Task: estimate the MACE-MPA-0 (machine-learned potential) result for Sn2NbSr2BaO9 [P3m1].
Answer: wavenumber of the lowest-lying optical phonon at the Brillouin zone centre (negative if imaginary) -129.1 cm^-1

Task: estimate the PBEsol result for Li2SiO3 [Cmc21].
Answer: wavenumber of the lowest-lying optical phonon at the Brillouin zone centre (negative if imaginary) 202.6 cm^-1, mean phonon thermal conductivity κ_ph at a temperature of 300 K 12.28 W m⁻¹ K⁻¹ and average lattice thermal conductivity of the isotopically pure crystal at 300 K 12.41 W m⁻¹ K⁻¹

Task: estimate the r2SCAN result for Eu10MgCd [I4/mmm].
Answer: wavenumber of the lowest-lying optical phonon at the Brillouin zone centre (negative if imaginary) -27.82 cm^-1

Q: What does r2SCAN give for Fr5CuO2Te [P4/mmm] (-1% biaxial strain in the (110) plane)?
A: The wavenumber of the lowest-lying optical phonon at the Brillouin zone centre (negative if imaginary) is 25.85 cm^-1.

Q: What does PET-OMat-S (machine-learned potential) give for MoP2 [C2/m] (under biaxial strain of -1.5% in the (001) plane)?
A: The wavenumber of the lowest-lying optical phonon at the Brillouin zone centre (negative if imaginary) is 173.7 cm^-1.

Task: estimate the PBEsol result for Pt3Ag2Cu [P-3m1] (-1% uniaxial strain along [11-20]).
Answer: wavenumber of the lowest-lying optical phonon at the Brillouin zone centre (negative if imaginary) 33.74 cm^-1

Task: estimate the PBEsol result for HfTaNb [P3m1].
Answer: wavenumber of the lowest-lying optical phonon at the Brillouin zone centre (negative if imaginary) 90.95 cm^-1, phonon-induced electrical resistivity parallel to the basal plane at 300 K 63.67 micro-ohm cm, phonon-limited electrical resistivity ρ_c at 300 K 37.43 micro-ohm cm, electron-phonon coupling strength λ 1.233 and electron MFP at 300 K 1.871 nm
In experiments on HfTaNb (alloy, Im-3m), the electron–phonon coupling constant is 0.868 (by McMillan's formula, McMillan formula).

Task: estimate the HSE06 result for fluorite-type CoSi2 [Fm-3m].
Answer: wavenumber of the lowest-lying optical phonon at the Brillouin zone centre (negative if imaginary) 339.3 cm^-1

Task: estimate the r2SCAN result for trirutile-type Bi2MgO6 (+2% [001] uniaxial strain).
Answer: wavenumber of the lowest-lying optical phonon at the Brillouin zone centre (negative if imaginary) 69.11 cm^-1

Q: What does r2SCAN give for Cu3Au-type CdPt3 ((001)-plane biaxial strain: +1.6%, cell clamped out of plane)?
A: The wavenumber of the lowest-lying optical phonon at the Brillouin zone centre (negative if imaginary) is 98.93 cm^-1.

Q: What does PBEsol give for V2ZrHfGe2 [I4mm] (same cell size and shape as HfZrNb2Ge2)?
A: The wavenumber of the lowest-lying optical phonon at the Brillouin zone centre (negative if imaginary) is 100.5 cm^-1.

Task: estimate the PBEsol result for Ga2In3AsSb4 [R3m].
Answer: wavenumber of the lowest-lying optical phonon at the Brillouin zone centre (negative if imaginary) 26.17 cm^-1

Q: What does PBEsol give for YRbK2I6 [R3]?
A: The wavenumber of the lowest-lying optical phonon at the Brillouin zone centre (negative if imaginary) is 25.29 cm^-1, the ⟨ε_∞⟩ is 3.186, the long-wavelength refractive index n_∞ averaged over polarisation directions is 1.785 and the Δn (n_e − n_o) is 0.009.

Q: What does SevenNet-l3i5 (machine-learned potential) give for Ca2SrN2 [P-3m1]?
A: The wavenumber of the lowest-lying optical phonon at the Brillouin zone centre (negative if imaginary) is 96.23 cm^-1.

Q: What does HSE06 give for L12 CrPt3 [Pm-3m] (+0.75% biaxial strain in the (001) plane)?
A: The wavenumber of the lowest-lying optical phonon at the Brillouin zone centre (negative if imaginary) is 121.1 cm^-1.

Q: What does optB86b-vdW give for greenockite (CdS) (-1.5% [1-100] uniaxial strain)?
A: The wavenumber of the lowest-lying optical phonon at the Brillouin zone centre (negative if imaginary) is 39.26 cm^-1.